BaSrMgRh [R3m]; r²SCAN+rVV10; net spin moment: 0.14 μB per atom
Cr8Cu3AgSe16 [#160]; r2SCAN; net spin moment: 0.75 μB per atom
Cu3TlS2 [#12]; r²SCAN+rVV10; net spin moment: 0.00 μB per atom
V2MnTe6 [#12]; r²SCAN+rVV10; net spin moment: 0.00 μB per atom
CrSCl, sheet, two layers, parallel, Cl over Cl; HSE06; net spin moment: 1.00 μB per atom
KVBr4 [P-1]; r²SCAN+U+rVV10; net spin moment: 0.33 μB per atom
CsRb2NpF8 [I-4m2]; r²SCAN+U; net spin moment: 0.17 μB per atom
L10 FeNi [#123]; LDA (VWN); net spin moment: 1.54 μB per atom; vs measured: Fe0.5Ni0.5 (alloy, Fm-3m): saturation moment per atom = 1.69 μB (experimental value quoted from Swartzendruber et al.)
Ta5C4 [#12]; r2SCAN; net spin moment: 0.00 μB per atom
PtNi7Fe4 [#2]; r2SCAN; net spin moment: 1.45 μB per atom
Ni2CuCo7 [#156]; r2SCAN; net spin moment: 1.39 μB per atom
BaFe2P4O14 [#2]; r²SCAN+U; net spin moment: 0.00 μB per atom